Computed values

Compound; Symmetry; Case; Functional; Remark; Result; expt.
PdInSb; F4̄3m, No. 216; -; r2SCAN; -; bulk modulus 91 GPa; -
BaS₃; Aea2, No. 41; uniaxially strained by -1.2% along [010]; LDA; -; volume 25.9 Å³/atom; unstrained BaS3 (P21212): volume = 24.16 Å³/atom (diffraction)
C₂H₆KN₄O₄P; Fdd2, No. 43; -; r2SCAN+rVV10; -; "highest phonon frequency 3573 cm-1; highest longitudinal phonon frequency at gamma 3573 cm-1; mean phonon frequency 992 cm-1; Debye temperature of the mean phonon frequency 1902 K; widest phonon gap 1538 cm-1; zero point energy 184.4 meV/atom"; -
CuGeSe₂; R3̄m, No. 166; -; r2SCAN; -; volume 19.0 Å³/atom; -
SrNiIrAs2; I-4m2; 193Ir Mössbauer spectrum; r2SCAN; -; isomer shift against Ir metal (Ir) -0.38 mm/s; -
tetragonal CuAl₂(101) on top of marcasite-type CuSe₂(010); -; -; r2SCAN+rVV10; -; "work of separation 1.60 J/m²; shortest distance across 2.34 Å; contact potential -0.48 eV"; -
TaMoVCrC₂; Pm, No. 6; SL with (m, n) = (1, 1); HSE06; -; density of states within about 0.4 eV of the Fermi level 0.466 states/eV per atom; -
bixbyite Sc₂O₃; -; nitrogen–vacancy pair moving on the oxygen sublattice, q = -1; r2SCAN; -; "migration barrier (in all three dimensions) 2.74 eV; top of the highest hop in which the guest moves 2.73 eV"; -
Tl₃InNp₂Se₆; C2/m, No. 12; -; r2SCAN+rVV10; -; "site moments (In) 0.03 μB; site moments (Np) 3.70 μB"; -
cubic Be₃N₂; -; conduction-band electrons; r2SCAN+SOC; -; highest power factor over relaxation time (with a coefficient of at least 100 microvolt per K, 600 K) 18 ×10¹⁰ W/(m K² s); -
wurtzstannite Cu₂CdGeS₄; -; fluorine atom occupying a sulfur lattice site, on the 2a site, fractional coordinates 0, 0.35, 0.9; r2SCAN with HSE06 band edges; -; "transition level above valence band (+1/-1) 1.07 eV; transition level below conduction band (+1/-1) 0.61 eV"; -
BaMgAsH; P3m1, No. 156; -; r2SCAN shifted to the HSE06 gap; -; "refractive index at long wavelengths 2.66; electronic permittivity 7.07; refractive index at 589 nm 2.98; birefringence at long wavelengths 0.079; birefringence at 589 nm 0.109; onset of direct absorption at 1 per μm 2.93 eV"; -
ordered Mg₀.₇₅Cd₀.₂₅Te; P4̄m2, No. 115; tellurium antisite on the cadmium site, under the most favorable growth conditions for the defect; r2SCAN+rVV10 with HSE06 band edges; -; "formation energy with Fermi level at valence band top (charge +2) 0.39 eV; formation energy with Fermi level at valence band top (charge +1) 0.73 eV; formation energy with Fermi level at valence band top (charge 0) 1.52 eV; formation energy with Fermi level at valence band top (charge -1) 3.22 eV; formation energy with Fermi level at valence band top (charge -2) 4.94 eV"; -
BaMg2CoGa; P4/mmm; -; r2SCAN; -; "field gradient Vzz (Ga) -14.5 ×10²¹ V/m²; field gradient's asymmetry (Ga) 0.00; quadrupole coupling size (Ga) 59.8 MHz; highest NQR line (Ga) 29.9 MHz"; -
IrPdPt₂; P4/mmm, No. 123; -; r2SCAN; -; "electrons per atom (filled shells, Ir 5d) 7.9; band centre from the Fermi level (filled shells, Ir 5d) -3.62 eV; electrons per atom (filled shells, Pd 4d) 9.2; band centre from the Fermi level (filled shells, Pd 4d) -2.75 eV; electrons per atom (filled shells, Pt 5d) 8.9; band centre from the Fermi level (filled shells, Pt 5d) -3.72 eV"; -
TiMo2C2; Cmcm; -; r2SCAN; -; "shear modulus 128 GPa; Young's modulus 335 GPa"; -
SrAlGe; P6₃/mmc, No. 194; -; r2SCAN; -; "interband ε2 (3 eV) 15; interband ε2 (5 eV) 6.2"; -
magnesiocoulsonite (MgV₂O₄); -; uniaxially strained by -0.8% along [001]; rev-vdW-DF2+U; not the ground state; "density of states within about 0.4 eV of the Fermi level 0.457 states/eV per atom; spin polarisation near the Fermi level 100 %; largest spin moment on one atom 1.894 μB"; MgV2O4 (Fd-3m): ordered moment = 0.47 μB (for V, the component along c, at a low temperature, by neutron diffraction, on a single crystal)
wurtzite BeO; P6₃mc, No. 186; boron atom occupying a beryllium lattice site neighboring an oxygen vacancy; HSE06; B_Be–v_O can rearrange into a lower defect; "metastable transition level above valence band (+3/+2) 3.48 eV; metastable transition level below conduction band (+3/+2) 6.10 eV; metastable transition level above valence band (+2/+1) 3.28 eV; metastable transition level below conduction band (+2/+1) 6.29 eV; metastable transition level above valence band (+1/0) 6.84 eV; metastable transition level below conduction band (+1/0) 2.73 eV"; -
Cu₃ScS₃; R3̄, No. 148; p-type conduction; HSE06+SOC; -; "highest power factor over relaxation time (300 K) 18 ×10¹⁰ W/(m K² s); highest power factor over relaxation time (600 K) 43 ×10¹⁰ W/(m K² s); highest power factor over relaxation time (900 K) 67 ×10¹⁰ W/(m K² s)"; -
Sr₀.₅Ba₀.₅TiO₃/PbTi₀.₅Sn₀.₅O₃ heterojunction, pseudomorphic on SrTiO₃(001); -; -; a dielectric-dependent hybrid+SOC; this method failed a lab check: barrier for electrons; electron barrier from the first layer into the second 0.388 eV; -
Sr3P3N7; P2/c; at 300 K; r2SCAN; -; "lattice thermal conductivity (a) 5.6 W/(m K); lattice thermal conductivity (b) 2.9 W/(m K); lattice thermal conductivity (c) 6.7 W/(m K)"; -
LaNi₂Ga; Pmmn, No. 59; -; r2SCAN; -; "elastic constant (C44) 3.8 GPa; elastic constant (C55) 24.1 GPa; elastic constant (C66) 42.7 GPa"; -
Ruddlesden–Popper Sr3V2O7; I4/mmm; -; r2SCAN+U; the magnetic order is undecided; magnetic moment 0.00 μB/atom; -
YNp₂O₆; P1̄, No. 2; -; r2SCAN+U; -; "theoretical least direct gap 0.83 eV; theoretical band gap with spin-orbit coupling 0.60 eV"; -
Fe(N₂H₅)₂(SO₄)₂; P1̄, No. 2; -; r2SCAN+U+rVV10; -; largest spin moment within a sphere 3.49 μB; -
Zr3VPd12; P4/mmm; -; r2SCAN; -; "shear modulus 87.8 GPa; Young's modulus 227 GPa; Poisson ratio 0.29; density 10.6 g/cm³; hydrostatic bulk modulus 183 GPa; universal anisotropy index 0.28"; -
LaVSi₃; P6₃/mmc, No. 194; -; r2SCAN; -; "absorption of a small sphere in water (400 to 700 nm) 8.9 μm²/μm³; absorption of a small sphere in water (700 to 1350 nm) 3.0 μm²/μm³"; -
Co₆AgAl₂; Fmmm, No. 69; -; HSE06; doubtful: it relaxed to a cell whose proportions differ from the given one's by over 8%; volume 13.1 Å³/atom; -
PdO₂(010) surface; Pnnm, No. 58; terminated by half a plane of O over Pd, 2 O and Pd; r2SCAN; -; work function 7.58 eV; -
AgCuAl₂S₄; I4̄2m, No. 121; aluminum antisite on the copper site, under the most favorable growth conditions for the defect; r2SCAN with HSE06 band edges; further charges may be stable; formation energy with Fermi level in mid gap 1.85 eV; -
Y₂TiPt₃Ge₄; P4̄m2, No. 115; -; r2SCAN; -; "unscreened plasma energy of free electrons 3.25 eV; least unscreened plasma energy over polarisations 1.01 eV; lowest plasmon 16.47 eV; sunlight absorbed by an opaque piece 46 %; daylight through a 10 nm film 26 %; width of hyperbolic range 0.00 eV"; -